{"formula": "Y3CuO6", "sg": "P-1, no. 2", "case": "vacant Cu site", "xc": "r2SCAN with HSE06 band edges", "reorganization energy for hole capture by the q = 0 defect [eV]": 0.87}
{"formula": "SrCaRuO4", "sg": "I4mm, no. 107", "xc": "r2SCAN meta-GGA", "magnetisation μ_0M [T]": 0.25, "spin polarization P at the Fermi energy [%]": -100}
{"formula": "MgCd2ZnTe4", "sg": "I-4, no. 82", "case": "evaluated at temperature T = 300 K", "xc": "r2SCAN+rVV10", "median free path of the heat carriers [nm]": 190, "κ-weighted median phonon speed [km/s]": 1.7, "median heat-carrier lifetime [ps]": 93}
{"formula": "scheelite-type HfSiO4", "xc": "r2SCAN+rVV10", "mean specific surface energy of the Wulff polyhedron [J/m²]": 1.81, "percentage of total facet area from the dominant form in the equilibrium morphology [%]": 17, "equilibrium morphology flatness": 1.27, "elongation of the Wulff shape": 1, "sphericity of the Wulff shape": 0.959, "formation energy of a 5 nm nanoparticle [eV/atom]": -3.317}
{"formula": "monoclinic Cu2GeS3", "sg": "Cc, no. 9", "xc": "r2SCAN meta-GGA", "CBM effective mass [m0]": 0.16}
{"formula": "BaIn2O4", "sg": "P2_1/c, no. 14", "case": "r²SCAN-relaxed geometry", "xc": "PBE0", "calculated direct band gap [eV]": 3.40, "experiment": "band gap 2.8 eV (monoclinic, powder, diffuse reflectance)"}
{"formula": "Au3AsS3", "sg": "R3c", "xc": "r2SCAN shifted to the HSE06 gap", "calculated blueshift of the absorption onset from the bandgap [eV]": 0.34, "absorption threshold for vertical transitions at α = 10 μm⁻¹ [eV]": 2.87, "direct contribution to the absorption coefficient at 589 nm [per μm]": 0.00, "ideal solar cell efficiency for a 0.5 μm thick absorber with direct absorption only [%]": 8.0}
{"formula": "Sc3Ni20P6", "sg": "Fm-3m, no. 225", "xc": "r2SCAN meta-GGA", "bare plasma frequency ω_pl [eV]": 2.02, "rms band velocity at the Fermi level [×10⁵ m/s]": 2.07, "ρ_0 × λ [×10⁻¹⁶ Ω m²]": 26.4}
{"formula": "Cr2VS4", "sg": "C2/m, no. 12", "xc": "r2SCAN meta-GGA", "remark": "With all its spins parallel, the crystal lies 158 meV per spin above this order in r2SCAN, which is far more than in the model. So its spins don't follow the model, and none of these values can be relied on", "⟨μ_spin(Cr)⟩ including induced moments [μ_B]": 2.81, "⟨μ_spin(V)⟩ including induced moments [μ_B]": 2.52}
{"formula": "ErPO4", "sg": "I4_1/amd, no. 141", "case": "Zr-on-Er substitution", "xc": "r2SCAN with HSE06 band edges", "remark": "4f levels left out", "(+/0) CTL above the VBM [eV]": 5.26, "(+/0) CTL below the CBM [eV]": 2.83}
{"formula": "Ta5Ga2N", "sg": "I4/mmm, no. 139", "case": "(1 0 3) surface plane", "xc": "r2SCAN meta-GGA", "specific surface energy [J/m²]": 2.12}
{"formula": "CrF3·9H2O", "sg": "R3", "xc": "r2SCAN+U+rVV10", "energy offset ΔE to the next same-spin valence band [eV]": 0.00, "splitting between the highest spin-up and highest spin-down valence states [eV]": 1.32}
{"formula": "SiO2", "sg": "P6322", "xc": "r2SCAN meta-GGA", "average volume per atom [Å³ per atom]": 15.8, "experiment": "SiO2 (P3121): volume 12.58 Å³/atom (diffraction)"}
{"formula": "SrB4O7", "sg": "Pmn2_1, no. 31", "xc": "r2SCAN meta-GGA", "elastic modulus c44 [GPa]": 118, "elastic modulus c55 [GPa]": 136, "elastic modulus c66 [GPa]": 131}
{"formula": "stannite-type Cu2ZnSiTe4", "xc": "r2SCAN+rVV10", "hydrostatic piezoelectric coefficient d_h [pC/N]": 0.0, "maximum shear piezoelectric coefficient [pC/N]": 2.5, "maximum thickness-shear electromechanical coupling coefficient k² [%]": 0.1}
{"formula": "orthorhombic Zr2WO4(PO4)2", "case": "F-on-O substitution, Wyckoff position 8d at (0.03, 0.17, 0.42)", "xc": "r2SCAN with HSE06 band edges", "remark": "further charges may be stable", "number of unpaired electrons per defect of charge +1": 0.00, "number of unpaired electrons per defect of charge 0": 1, "number of unpaired electrons per defect of charge -1": 0.00}
{"formula": "BaV(BF4)F6", "sg": "Pnma, no. 62", "xc": "r2SCAN meta-GGA", "Ba-site V_zz [×10²¹ V/m²]": 4.34, "(V_xx − V_yy)/V_zz at the Ba site": 0.36, "magnitude of C_Q(Ba) [MHz]": 24.8, "highest pure quadrupole resonance frequency of barium [MHz]": 12.6, "V-site V_zz [×10²¹ V/m²]": -1.75, "(V_xx − V_yy)/V_zz at the V site": 0.08}
{"formula": "AgFe(CO3)2", "sg": "R-3, no. 148", "xc": "r2SCAN with spin–orbit coupling", "magnetocrystalline anisotropy K [MJ/m³]": 0.071, "anisotropy energy E_ani [meV per magnetic atom]": 0.048}
{"formula": "Ag6TaF12", "sg": "R-3", "xc": "r2SCAN meta-GGA", "logarithmic derivative of the magnetic moment with respect to volume": -0.01, "bulk modulus (K) [GPa]": 44.8}
{"formula": "MnCo", "sg": "Pmma, no. 51", "xc": "MEAM (force field)", "frequency of the lowest Γ-point optical mode (negative values denote imaginary frequencies) [cm^-1]": 127.1}
{"formula": "zinc-blende GeSi", "sg": "F-43m", "xc": "the study of doping limits (r2SCAN, against HSE06's band edges)", "n-type Fermi-level limit below E_C [eV]": -0.68, "E_pin(p-type) − E_VBM [eV]": -1.50}
{"formula": "CsCaMnCl6", "sg": "C2, no. 5", "case": "(1 0 0) surface plane, slab thickness = 3.5 Å", "xc": "r2SCAN meta-GGA", "surface electron affinity [eV]": 5.84}
{"formula": "LaAg2Zn2", "sg": "Fmmm, no. 69", "xc": "DFT-LDA", "near-Fermi-level density of states (DOS, window half-width ≈ 0.4 eV) [states/eV per atom]": 0.708}
{"formula": "VMoRh2", "sg": "Cmmm", "xc": "r2SCAN meta-GGA", "incompressibility [GPa]": 271}